Measured properties

[experimental] CsEuS2 (R-3m, hexagonal axes, 12 atoms per cell): unit-cell volume = 356.1 Å³, or 29.68 Å³ per atom
[experimental] C (hexagonal, P63/mmc, 4 atoms per cell): unit-cell volume = 35.11 Å³, or 8.78 Å³ per atom
[experimental] HgBa2CuO4 (P4/mmm, 8 atoms per cell): unit-cell volume = 143 Å³, or 17.87 Å³ per atom
[experimental] Nb4Ag2O11 (Cc, Z = 4, diffraction): unit-cell volume = 824.3 Å³, or 12.12 Å³ per atom
[experimental] Cs3SbO3 (P213, Z = 4, 293 K, diffraction): unit-cell volume = 762.8 Å³, or 27.24 Å³ per atom
[experimental] C6H4HgI2N3 (P-1, Z = 2, 298 K, diffraction): unit-cell volume = 516 Å³, or 16.13 Å³ per atom
[experimental] Cs2SrP2O7 (C2/c, 48 atoms per cell, diffraction): unit-cell volume = 832 Å³, or 17.33 Å³ per atom
[experimental] Hf2S (P63/mmc, 6 atoms per cell, powder, X-ray diffraction): unit-cell volume = 117.1 Å³, or 19.51 Å³ per atom